{"formula": "Ga3Mn", "sg": "Fmmm, orthorhombic", "xc": "hybrid DFT (HSE06)", "calculated band-gap energy [eV]": 0.00}
{"formula": "BaOsF6", "sg": "R-3", "xc": "HISS", "calculated band-gap energy [eV]": 3.39}
{"formula": "elpasolite Cl6Cs2EuNa", "xc": "hybrid DFT (HSE06)", "calculated band-gap energy [eV]": 2.53, "measured": "Cl6Cs2EuNa (Fm-3m): optical gap 3.61 eV (nanostructure, UV-vis absorption)"}
{"formula": "GeInNaO4", "sg": "Pnma, orthorhombic", "xc": "hybrid DFT (HSE06)", "calculated band-gap energy [eV]": 4.06}